Compound; Symmetry; System; Theory; Remark; Result; experiment
Ba2GeTe2Se2; P21/m; -; r²SCAN + spin-orbit coupling; The undoped crystal's own electrons and holes change the coefficient by 10 μV/K or more up to 10¹⁸ per cm³ at 900 K, and the second set's often at heavier doping and lower temperature too. Those values hang on the gap, and on giving electrons and holes the same relaxation time. r2SCAN usually makes a gap too narrow. HSE06 gives these bands a gap of 1.42 eV; "intrinsic conductivity normalised by the relaxation time τ at 600 K 0.00029 ×10¹⁸ per Ω m s; intrinsic conductivity normalised by the relaxation time τ at 900 K 0.013 ×10¹⁸ per Ω m s"; -
Sc-Zr-Ga compound Sc2ZrGa; P4/mmm; -; DFT (PBEsol); doubtful; Drude plasma frequency for light polarized along c 2.989 eV; -
Gd6PuO12; R-3; -; r²SCAN+U; -; "E_above_hull 0.0 meV atom⁻¹; density 8.27 g/cm^3"; -
ordered Sr0.5Ca0.5O; I41/amd; -; HSE06 hybrid DFT; -; computed bandgap 5.02 eV; -
K2LiRhBr6 (potassium lithium rhodium bromide); P-3m1; -; r²SCAN+rVV10; -; splitting of the top two valence bands 0.00 eV; -
Li2S; Pnma; (010) surface, 7.5 Å film; rVV10; doubtful: it includes the strain energy of another functional's geometry; surface energy σ 0.68 J/m^2; -
Na3PrNd2Te6 (sodium praseodymium neodymium telluride); C2/m; -; r²SCAN+rVV10; -; average volume per atom 33.0 Å3/atom; -
Cu2MoO4; Fddd; Cu vacancy; r²SCAN with HSE06 band edges; further charges may be stable; "ε(0/-1) − Ev 0.60 eV; Ec − ε(0/-1) 1.94 eV"; -
WGe2; I4/mmm; -; SOGGA11; -; min. optical phonon freq. at Γ (imag. as negative) 147.2 cm^-1; -
HgAsP; R3m; -; r2SCAN meta-GGA; -; min. optical phonon freq. at Γ (imag. as negative) 17.57 cm^-1; -
Rb2CaPbBr6 (rubidium calcium lead bromide); Fm-3m; at the lattice parameters of Cs2CaPbBr6; B3LYP; -; computed lowest direct band-gap energy E_dir 4.983 eV; -
MnV3O9 (manganese vanadium oxide); C2/c; -; r²SCAN+U; -; "E_above_hull 10 meV atom⁻¹; density 2.99 g/cm^3"; -
NaScAsH; P63mc; -; RPA@r²SCAN; doubtful: it includes the strain energy of another functional's geometry; ΔHf -0.64 eV per atom; -
P-6m2 niobium nitride (10-12) on Fm-3m cesium fluoride (100); -; -; r²SCAN+rVV10; this method failed a lab check: work of separation; work of separation 1.04 J/m^2; -
Hg3HfSe2Cl6; P-3m1; -; r²SCAN+rVV10; -; "shortest Hf–Cl bond length 2.45 angstrom; shortest Hg–Se bond length 2.52 angstrom"; -
Al(C4O4)(OH)·3H2O; P-1; -; r²SCAN+rVV10; -; "number of 3p electrons per aluminum atom in filled states 0.7; normalized first moment of the occupied Al 3p projected density of states about the VBM -6.23 eV; number of 1s electrons per hydrogen atom in filled states 0.4; normalized first moment of the occupied H 1s projected density of states about the VBM -8.00 eV; number of 2p electrons per carbon atom in filled states 2.2; normalized first moment of the occupied C 2p projected density of states about the VBM -5.95 eV"; -
Y-Mg-Ir compound YMg5Ir2; Immm; -; r2SCAN meta-GGA; -; "plasma frequency ωp 4.40 eV; vF,rms 6.52 ×10⁵ m/s; ρλ 17.6 ×10⁻¹⁶ Ω m²; lowest Drude plasma frequency 4.07 eV; largest intraband plasma frequency 4.64 eV; ρ0λ along the best axis 15.7 ×10⁻¹⁶ Ω m²"; -
ordered Cd0.6Hg0.2Zn0.2S0.2Te0.8; Cm; -; MACE-MPA-0 (machine-learned potential); -; "isotropic shear modulus μ (Hill approximation) 14.29 GPa; Young's modulus (Voigt–Reuss–Hill average) 38.04 GPa; largest normal-mode wavenumber at the simulation cell's Brillouin-zone center 248.9 cm^-1; energy relative to the composition-weighted average of Cd4ZnSTe4 and Hg4ZnSTe4 in their Cm forms 11.69 meV atom⁻¹; Poisson's ratio (Voigt–Reuss–Hill average) 0.331; longitudinal sound velocity vl (polycrystalline) 3.135 km/s"; -
BiS2; C2/m; +1.6% uniaxial strain along [001]; HSE06+D3(BJ); -; computed bandgap 1.76 eV; unstrained BiS2 (C2/m): optical gap = 1.1 eV (at an unstated temperature, by UV-Vis-NIR spectroscopy)
a-Ti0.92La0.08O1.96; -; -; r²SCAN+rVV10; "a learned potential made the glass; this method failed its lab check; its conductivities tend to be low"; "Allen-Feldman thermal conductivity at 300 K 1.14 W/(m K); thermal diffusivity a (T = 300 K) 0.435 mm²/s"; -
ordered Hg0.8Zn0.2Se0.2Te0.8; I-4m2; -2% equibiaxial strain in (001); DFT (PBEsol); -; average volume per atom 31.6 Å3/atom; -
Ia-3d YAG (110) on F-43m ErNiSb (110); -; -; r²SCAN+rVV10; -; "work of separation 1.89 J/m^2; shortest distance across the interface 1.97 angstrom; interfacial dipole energy -0.182 eV"; -
MgSiO3; R3c; 3 GPa; rigid-ion Morse (force field); -; average volume per atom 8.8 Å3/atom; MgSiO3 (Pbca) at ambient pressure: volume = 10.39 Å³/atom (diffraction)
Ni-Ir compound NiIr8; I4/mmm; -; r2SCAN meta-GGA; -; incompressibility 358 GPa; -
LaInO3; P21/m; -; r²SCAN shifted to the HSE06 gap; -; "long-wavelength refractive index 1.94; high-frequency dielectric constant ε∞ 3.76; RI at 589 nm 1.98; optical birefringence (λ → ∞) 0.089; birefringence Δn at 589 nm 0.095; constringence 31"; -
NiPt5; C2/m; -; r2SCAN meta-GGA; -; "single-crystal elastic constant C44 71.1 GPa; single-crystal elastic constant C55 100 GPa; single-crystal elastic constant C66 91.7 GPa; single-crystal elastic constant C15 -7.7 GPa; single-crystal elastic constant C25 8.5 GPa; single-crystal elastic constant C35 4.3 GPa"; -
ZnWO3F2; Cmcm; chlorine replacing oxygen, Wyckoff site 8f, x = 0, y = 0.16, z = 0.11; r²SCAN with HSE06 band edges; -; "ε(+1/0) − Ev 3.83 eV; ε(0/-1) − Ev 4.90 eV"; -
boron arsenide (110) with a platinum overlayer; -; -; r²SCAN with HSE06 band edges; "this method failed a lab check: a barrier's change between two contacts on one III–V crystal; this method failed a lab check: a barrier's change between two nitrides or other such compounds on Si or Ge"; "n-type Schottky barrier height 1.37 eV; p-type Schottky barrier height 0.39 eV"; -
Ti-Nb-Rh compound TiNb5Rh6; Immm; -; r2SCAN meta-GGA; -; "shortest Ti–Rh bond length 2.59 angstrom; shortest Nb–Rh bond length 2.63 angstrom; dNN(Nb–Nb) 2.75 angstrom"; -
Sr2NiPd3Sb4 (strontium nickel palladium antimonide); P-4m2; -; r2SCAN meta-GGA; -; "Sr-site Vzz 1.30 ×10²¹ V/m²; asymmetry parameter of the electric field gradient at Sr 0.13; abs(CQ) for Sr 9.59 MHz; frequency of the uppermost Sr NQR line 1.60 MHz; Ni-site Vzz -1.03 ×10²¹ V/m²; asymmetry parameter of the electric field gradient at Ni 0.00"; -
Pd8SbP2; C2/m; -; DFT (PBEsol); -; min. optical phonon freq. at Γ (imag. as negative) 49.51 cm^-1; -
BaAuF6; P-1; at 300 K; r2SCAN meta-GGA; -; "lattice component of thermal conductivity (κl) 2.0 W/(m K); isotopically pure lattice thermal conductivity 2.0 W/(m K); lattice thermal conductivity κL for 100 nm grains 1.7 W/(m K); phonon thermal diffusivity 0.82 mm²/s; constant-volume heat capacity 2.46 MJ/(m³ K); mode-heat-capacity-weighted average anharmonic linewidth as a percentage of frequency 3.7"; -